Computed values

RuB (P6₃/mmc) by PET-OMAD-S (machine-learned potential) -> entropy at 298.15 K 37.56 J/(mol K)
Ag₂Ti (P6/mmm) by r²SCAN -> entropy at 298.15 K 114.78 J/(mol K)
IrW (P4/mmm) by PET-OMAD-S (machine-learned potential) -> entropy at 298.15 K 72.62 J/(mol K)
B2CSe (I-42d) by r²SCAN -> entropy at 298.15 K 40.68 J/(mol K)
hcp Fe (P63/mmc) by PET-OMAD-S (machine-learned potential) -> entropy at 298.15 K 22.36 J/(mol K); vs experiment: Fe (Im-3m): standard entropy = 27.3 J/(mol K) (298.15 K, evaluated compilation)
ordered In₀.₅Al₀.₅P₀.₅As₀.₅ (R3m) by r²SCAN -> entropy at 298.15 K 57.50 J/(mol K)
ZrO2 (P42/nmc), at 5 GPa by GGA-PBEsol -> entropy at 298.15 K 52.11 J/(mol K); vs experiment: ZrO2 (baddeleyite, P21/c) at ambient pressure: standard entropy = 50.4 J/(mol K)
ordered Sr₀.₅Ca₀.₅O (R3̄m) by r²SCAN -> entropy at 298.15 K 46.56 J/(mol K)
NiMgP (P4/nmm) by GGA-PBEsol -> entropy at 298.15 K 78.75 J/(mol K)
NbWMo2 (P4/mmm) by GGA-PBEsol -> entropy at 298.15 K 117.76 J/(mol K)
ScS (P6̄m2) by GGA-PBEsol -> entropy at 298.15 K 50.70 J/(mol K)
hexagonal WSi₂ by GGA-PBEsol -> entropy at 298.15 K 67.11 J/(mol K); vs experiment: WSi2 (I4/mmm): standard entropy = 15.3 cal/(mol K) (298 K)
MgCa₂S₃ (P3̄m1) by PET-OMAD-S (machine-learned potential) -> entropy at 298.15 K 165.84 J/(mol K)
ordered SrS₀.₅Te₀.₅ (R3̄m) by PET-OMAD-S (machine-learned potential) -> entropy at 298.15 K 79.98 J/(mol K)
InCuS₂ (R3m) by GGA-PBEsol -> entropy at 298.15 K 134.64 J/(mol K)
InB₂N₂P (I4̄m2) by GGA-PBEsol -> entropy at 298.15 K 81.96 J/(mol K)